Calculated properties

formula	symmetry	experimental value	method	remark	result
Fe₃Mg₈Cu₉Sb₄O₂₇	P1, No. 1	-	r2SCAN+U	-	largest atomic moment 4.03 μB; magnetisation 0.10 T; lead of parallel spins over the best other order -207 meV per magnetic atom
cubic perovskite VBaO₃	-	-	r2SCAN	-	largest atomic moment 0.87 μB; magnetisation 0.19 T; size of the spin polarisation at Fermi level 100 %; lead of parallel spins over the best other order 13 meV per magnetic atom
Ni3Ir8	C2/m	-	r2SCAN	the magnetic order is undecided	largest atomic moment 0.64 μB; magnetisation 0.22 T; size of the spin polarisation at Fermi level 16 %; lead of parallel spins over the best other order 3 meV per magnetic atom
Cr₂MnCoTe₆	P3̄1m, No. 162	-	r2SCAN	-	largest atomic moment 4.13 μB; magnetisation 0.47 T; size of the spin polarisation at Fermi level 64 %; lead of parallel spins over the best other order 36 meV per magnetic atom
V₂LiO₄	Imma, No. 74	-	r2SCAN+U	-	largest atomic moment 1.38 μB; magnetisation 0.50 T; lead of parallel spins over the best other order 5 meV per magnetic atom
Nb₂S₃	P2₁/m, No. 11	-	r2SCAN	the magnetic order is undecided	largest atomic moment 0.09 μB; magnetisation 0.02 T; size of the spin polarisation at Fermi level 34 %; lead of parallel spins over the best other order 1 meV per magnetic atom
CuMgAuO2	Amm2	-	r2SCAN	-	largest atomic moment 0.60 μB; magnetisation 0.02 T; size of the spin polarisation at Fermi level 3 %
IrMn₇	Fm3̄m, No. 225	-	r2SCAN	-	largest atomic moment 3.84 μB; magnetisation 1.04 T; size of the spin polarisation at Fermi level 77 %; lead of parallel spins over the best other order -277 meV per magnetic atom
W₄ScB	Cmcm, No. 63	-	r2SCAN	the magnetic order is undecided	largest atomic moment 0.72 μB; magnetisation 0.08 T; size of the spin polarisation at Fermi level 2 %; lead of parallel spins over the best other order 0.0 meV per magnetic atom
CoNi2Ga4	I4/mmm	-	r2SCAN	-	largest atomic moment 1.07 μB; magnetisation 0.15 T; size of the spin polarisation at Fermi level 13 %; lead of parallel spins over the best other order 12 meV per magnetic atom
VGa₂₀Sc₁₁O₄₈	F222, No. 22	-	r2SCAN	the magnetic order is undecided	largest atomic moment 1.70 μB; magnetisation 0.03 T; lead of parallel spins over the best other order 0.0 meV per magnetic atom
TlCu3Ti2S5	P-6m2	-	r2SCAN	the magnetic order is undecided	largest atomic moment 0.85 μB; magnetisation 0.13 T; size of the spin polarisation at Fermi level 58 %; lead of parallel spins over the best other order 1 meV per magnetic atom
CuAu-type PtNi	-	Ni0.5Pt0.5 (alloy, Fm-3m): ordered moment 0.28 μB (for Ni, magnetic diffuse neutron scattering), saturation moment per atom 0.22 μB (average moment per atom)	r2SCAN+rVV10	-	largest atomic moment 0.95 μB; magnetisation 0.57 T; size of the spin polarisation at Fermi level 61 %; lead of parallel spins over the best other order 38 meV per magnetic atom
Ir₃S₈	R3̄, No. 148	-	r2SCAN+rVV10	-	largest atomic moment 0.21 μB; magnetisation 0.00 T; lead of parallel spins over the best other order -17 meV per magnetic atom
CuCoVO4	Cmcm	-	r2SCAN+U	the magnetic order is undecided	largest atomic moment 2.61 μB; magnetisation 0.45 T; lead of parallel spins over the best other order 0.0 meV per magnetic atom
Mn₂ZnRb₂Se₄	Ibam, No. 72	-	r2SCAN	-	largest atomic moment 4.15 μB; magnetisation 0.00 T; lead of parallel spins over the best other order -203 meV per magnetic atom
MnLaBaF₇	Pc, No. 7	-	r2SCAN+U	the magnetic order is undecided	largest atomic moment 4.26 μB; magnetisation 0.40 T; lead of parallel spins over the best other order 0.0 meV per magnetic atom
YBiCo2Se5	P4/nmm	-	r2SCAN+rVV10	-	largest atomic moment 1.80 μB; magnetisation 0.00 T; size of the spin polarisation at Fermi level 0.00 %; lead of parallel spins over the best other order -124 meV per magnetic atom
CoCaOS	P6₃mc, No. 186	ordered moment 2.72 μB (for Co, 8 K, neutron powder diffraction)	r2SCAN+rVV10	-	largest atomic moment 2.14 μB; magnetisation 0.00 T; lead of parallel spins over the best other order -42 meV per magnetic atom
Mo₂K₃O₈	C2/c, No. 15	-	r2SCAN+U	the magnetic order is undecided	largest atomic moment 0.44 μB; magnetisation 0.05 T; lead of parallel spins over the best other order 0.0 meV per magnetic atom
HgNa₃F₇	Cm, No. 8	-	r2SCAN	the magnetic order is undecided	largest atomic moment 0.52 μB; magnetisation 0.15 T; lead of parallel spins over the best other order 2 meV per magnetic atom
Gd₄LiH₃Br₈	Pm, No. 6	-	r2SCAN	-	largest atomic moment 6.92 μB; magnetisation 0.00 T; lead of parallel spins over the best other order -23 meV per magnetic atom
Ni₂MgO₃	Immm, No. 71	-	r2SCAN	-	largest atomic moment 1.59 μB; magnetisation 0.00 T; lead of parallel spins over the best other order -121 meV per magnetic atom
Fe₃NiO₅F	C2, No. 5	-	r2SCAN+U	-	largest atomic moment 3.88 μB; magnetisation 0.00 T; lead of parallel spins over the best other order -198 meV per magnetic atom